Simulation summary

At the r2SCAN+rVV10 level, Be2GeSiAs4 (C2, No. 5) shows a rigidity modulus of 61 GPa and a Young's modulus (Y) of 147 GPa.
At the r2SCAN+rVV10 with HSE06 band edges level, the KCl(100)/FeSi(100) interface shows a valence-band offset (KCl minus FeSi) of -3.83 eV and a conduction-band offset (KCl minus FeSi) of 1.31 eV.
At the r2SCAN+rVV10 level, a-As14Sb36Se50 (remark: a learned potential made the glass) shows a harmonic phonon specific heat at 500 K of 0.262 J/g·K and a harmonic phonon specific heat at 600 K of 0.263 J/g·K.
According to M05, orthorhombic MgSiN2 (Pna21) (-1.2% uniaxial strain along [100]) has a calculated smallest valence-to-conduction band gap at the same k-point of 7.373 eV. When MgSiN2 (Pna21) is measured, the smallest direct gap is 6.35 eV (film, optical transmittance).
According to r2SCAN+rVV10, Nb2MgO6 (P42/mnm, No. 136) has an atomic volume of 11.3 Å^3/atom. When Nb2MgO6 (Pbcn) is measured, the volume is 11.31 Å³/atom (diffraction).
At the PET-OMat-S (machine-learned potential) level, Pb3MoO6 (R-3) shows a lowest ω_opt(Γ) (< 0 if imaginary) of -28.61 1/cm.
At the DFT-r2SCAN level, SnGa6In8 (R-3, No. 148) shows a ρλ along the worst axis of 14.3 ×10⁻¹⁶ Ω m².
At the r2SCAN+rVV10 level, the NbP(101)/Ba3As2O8(0001) interface (remark: this method failed a lab check: work of separation) shows a work of interfacial separation of 0.334 J m⁻².
At the DFT-HSE06 level, Sr3Nd4O9 (Cc) (remark: 4f levels left out) shows a calculated Eg of 5.40 eV.
According to DFT-r2SCAN, Pt3TiY2Ge4 (P-4m2, No. 115) has a rigidity modulus of 35.1 GPa, a Young's modulus (Y) of 97.1 GPa, a ν of 0.38, a calculated density of 9.84 g/cm3, a hydrostatic bulk modulus of 136 GPa and a universal anisotropy index A^U of 0.13.
At the DFT-r2SCAN level, Y2Ir2Al (Immm) shows a rigidity modulus of 44.2 GPa, a Young's modulus (Y) of 119 GPa, a ν of 0.35, a calculated density of 9.70 g/cm3, a hydrostatic bulk modulus of 130 GPa and a universal anisotropy index A^U of 1.2.
At the DFT-r2SCAN level, SnBeP2 (I-42d, No. 122) (for T = 300 K) shows a κ_lat of 36 W/(m·K), a monoisotopic lattice thermal conductivity of 42 W/(m·K), a phonon thermal conductivity for a grain size of 100 nm of 9.2 W/(m·K), a phonon thermal diffusivity of 21 mm²/s, a CV per unit volume of 1.70 MJ/(m³ K) and an anharmonic phonon line width in % of frequency (heat-capacity-weighted average) of 0.28.
According to r2SCAN + spin-orbit coupling, holes in WTa12O33 (C2, No. 5) (remark: The holes are so heavy that they may hop rather than move in bands, which the calculation assumes) has a 300 K Seebeck coefficient when doped to 1e+18 carriers per cubic centimeter of 703 μV/K, a 300 K Seebeck coefficient when doped to 1e+19 carriers per cubic centimeter of 504 μV/K, a 300 K Seebeck coefficient when doped to 1e+20 carriers per cubic centimeter of 305 μV/K and a 300 K Seebeck coefficient when doped to 1e+21 carriers per cubic centimeter of 78 μV/K.
According to DFT-r2SCAN, Sn12Au4Ba (Im-3, No. 204) has a D(EF) with spin-orbit interaction of 0.34 per eV per atom.
At the r2SCAN+rVV10 level, the Sr(0001)/Pd5B2(100) interface shows a minimum interfacial distance of 2.75 Å.
According to DFT-r2SCAN, AlAuSr2 (P21/m, No. 11) has a ρλ along the worst axis of 56.5 ×10⁻¹⁶ Ω m².